DFT results

Formula & Space group & System & Functional & Remark & Result & lab value \\
\hline
tetragonal Ca2TeF2 & I4/mmm & - & DFT-r2SCAN & - & highest LO frequency of the IR-active modes 419 cm⁻¹ & - \\
monoclinic NiZr2Te4 & Cm & - & r²SCAN+rVV10 & - & 5p orbital population per Te atom (occupied states) 4.4; band center ε_5p − E_F of occupied Te states -3.44 eV & - \\
Y3SnCN & P-3m1 & - & DFT-r2SCAN & - & V_zz at the Sn nucleus -40.4 ×10²¹ V/m²; EFG asymmetry parameter η at the Sn site 0.00; V_zz at the C nucleus -0.08 ×10²¹ V/m²; EFG asymmetry parameter η at the C site 0.00; V_zz at the N nucleus 0.15 ×10²¹ V/m²; EFG asymmetry parameter η at the N site 0.00 & - \\
Cs2K2OIBr & I4mm & on the lattice of Cs2Rb2OIBr & DSH & - & calculated smallest direct gap 4.591 eV & - \\
tetragonal YTiAs (001) surface & P4/nmm & Y-terminated, with As beneath & DFT-r2SCAN & - & surface energy γ 1.01 J m-2 & - \\
stannite Cu2HgSnSe4 & I-42m & Cr substitutional on Cu, 1 in 8 & r²SCAN+rVV10 & doubtful: it includes the strain energy of another functional's geometry & substitutional energy 0.21 eV & - \\
orthorhombic La3MgIn & Cmcm & - & DFT-r2SCAN & - & 5p orbital population per In atom (occupied states) 2.3; band center ε_5p − E_F of occupied In states -1.39 eV & - \\
tetragonal Ti9NbZn2 & P4/mmm & neutral Ti vacancy defect (site 1 of 4), 24-atom cell & HISS & doubtful: the average over energy may be far from the value at the Fermi level itself, and can even change the other way & DOS within ~0.4 eV of E_F 0.838 states/eV per atom & - \\
Ga2VO4 & P4122 & - & r²SCAN+U & - & bulk modulus B_0 202 GPa & - \\
monoclinic (C3H6O)(Br2) & C2/c & - & r²SCAN+rVV10 & - & average C Bader charge 0.29 e; average H Bader charge 0.07 e; average O Bader charge -1.16 e; average Br Bader charge -0.04 e & - \\
rhombohedral Sm2Rh3Ge & R-3m & - & DFT-r2SCAN & - & V_zz at the Rh nucleus 8.41 ×10²¹ V/m²; EFG asymmetry parameter η at the Rh site 0.73; V_zz at the Ge nucleus -5.33 ×10²¹ V/m²; EFG asymmetry parameter η at the Ge site 0.00; magnitude of the Ge quadrupole coupling constant 25.3 MHz; highest NQR transition frequency for Ge 4.21 MHz & - \\
trigonal BaV2F6 & P-31m & neutral vanadium vacancy defect, 27-atom cell & HSE12 & not the ground state & total spin moment m_s of the cell 13 Bohr magnetons; highest spin moment of any atom 2.417 Bohr magnetons & - \\
rhombohedral PtPdNi2 (11-20) surface & R-3m & 5.3 Å film & PBEsol+DMFT & - & highest long-lived on-site d-electron moment in the paramagnetic (PM) phase 0.832 Bohr magnetons; largest unscreened (instantaneous) d-shell local moment 1.055 Bohr magnetons & - \\
Ru(10-11) covered by YAg(100) & - & - & r²SCAN+rVV10 & - & work of separation W_sep 3.96 J m-2; shortest distance across the interface 2.62 angstrom; Φ(YAg) − Φ(Ru) -1.72 eV & - \\
orthorhombic La2Fe5Si4 & Fmmm & - & DFT-r2SCAN & - & average La Bader charge 1.47 e; average Fe Bader charge -0.15 e; average Si Bader charge -0.54 e & - \\
NaCl-type gallium nitride & - & - & RPA@r²SCAN & - & ΔH_f -0.16 eV/atom & GaN (P63mc): formation enthalpy -0.54 eV/atom \\
orthorhombic Ba2Cd2Au4ZnAg & C222 & - & OFR2 & - & atomic volume 23.9 Å^3/atom & - \\
AcIr2In2 & P4/nmm & (110) surface & r²SCAN+rVV10 & - & workfunction 3.57 eV & - \\
tetragonal WNi2Ru & P4/mmm & - & DFT-r2SCAN & - & reflectivity at 450 nm 61 %; reflectivity at 550 nm 64 %; reflectivity at 633 nm 68 %; reflectivity at 650 nm 67 % & - \\
triclinic C22H12N2O2S & P-1 & at 3 GPa & DSH & - & calculated energy band gap 1.72 eV & - \\
Ba2Ca3Ga2 & C2/m & - & DFT-r2SCAN & - & ω_p 0.83 eV; RMS Fermi velocity 2.14 ×10⁵ m/s; ρλ 172 ×10⁻¹⁶ Ω m²; lowest plasma frequency ω_p 0.65 eV; maximum Drude plasma frequency 1.01 eV; product of resistivity and electron mean free path along the most favourable axis 136 ×10⁻¹⁶ Ω m² & - \\
triclinic C20H36N6NiS2 & P-1 & - & r²SCAN+rVV10 & - & atomic volume 8.4 Å^3/atom & - \\
SrMg2As2(0001) covered by Cs2PbCl6(111) & - & - & r²SCAN+rVV10 & - & work of separation W_sep 0.99 J m-2; shortest distance across the interface 2.32 angstrom; dipole potential step across the interface 2.42 eV & - \\
tetragonal Co9B2Ge4 & I-42m & +4.5% uniaxial strain along [001] & DFT-r2SCAN & - & net spin moment 0.50 Bohr magnetons per atom & - \\